Computed values

NbNi5 (space group F-43m) | DFT (r2SCAN) | net magnetization 0.12 μB/atom
ordered CeCd0.5Zn0.5AsO (space group P-4m2) | DFT (r2SCAN) | net magnetization 0.25 μB/atom
Ag2Nb3TeS6 (space group Amm2) | DFT (r2SCAN) | net magnetization 0.00 μB/atom
hafnium rhodium carbide (Hf3RhC2) (space group P6_3/mmc) | DFT (r2SCAN) | net magnetization 0.00 μB/atom
MnCu2Zn intermetallic (space group P4/mmm), -1% biaxial strain in the (001) plane | BEEF-vdW | net magnetization 0.00 μB/atom
zinc cobalt aluminum oxide (ZnCoAl4O8) (space group F-43m) | r2SCAN+U | net magnetization 0.00 μB/atom
cesium iron telluride (Cs7Fe4Te8) (space group Cc) | r2SCAN+rVV10 | net magnetization 0.00 μB/atom
ordered Mo0.5W0.5FeAs2 (space group Pm) | DFT (PBEsol) | net magnetization 0.48 μB/atom
iron diantimonide (space group I4/mcm) | DFT (r2SCAN) | net magnetization 0.88 μB/atom
nickel zinc carbide (Ni6Zn2C) (space group P4/mmm) | DFT (r2SCAN) (remark: the magnetic order is undecided) | net magnetization 0.00 μB/atom
barium copper plutonium selenide (BaCuPuSe4) (space group P2_1/m) | r2SCAN+rVV10 | net magnetization 0.62 μB/atom
Hf3V2In intermetallic (space group Cmmm) | PBEsol+SOC | net magnetization 0.73 μB/atom
fluorite-type titanium hydride | B3LYP | net magnetization 0.10 μB/atom
cobalt silicide (Co5Si3) (space group Cmmm) | DFT (r2SCAN) | net magnetization 0.00 μB/atom
cesium actinium neptunium selenide (Cs2AcNpSe4) (space group P2/m) | r2SCAN+rVV10 | net magnetization 0.50 μB/atom
Cu2ZnGeTe3S (space group Cm) | hybrid DFT (HSE06) | net magnetization 0.00 μB/atom
nickel gallium antimonide (Ni9Ga2Sb) (space group P4/mmm) | DFT (r2SCAN) | net magnetization 0.00 μB/atom
yttrium nickel titanium oxide (Y2NiTiO6) (space group P2_1/c) | r2SCAN+U | net magnetization 0.00 μB/atom
Ca2CoSi2O7 (space group P-42_1m) | r2SCAN+U | net magnetization 0.00 μB/atom
MnCoB2 (space group Pmc21) | DFT (r2SCAN) | net magnetization 0.58 μB/atom [expt.: Co0.5Mn0.5B (alloy, Pnma): saturation moment per atom = 0.4245 μB (VSM)]
Sc4InSiC2 (space group P-6m2) | DFT (r2SCAN) | net magnetization 0.00 μB/atom
LaCuNb2O7Cl (space group P4/mmm) | DFT (r2SCAN) | net magnetization 0.00 μB/atom
rubidium titanium selenide (Rb3TiSe3) (space group C2/m) | r2SCAN+rVV10 | net magnetization 0.00 μB/atom
silver iron fluoride (AgFeF5) (space group C2/c) | r2SCAN+U | net magnetization 0.00 μB/atom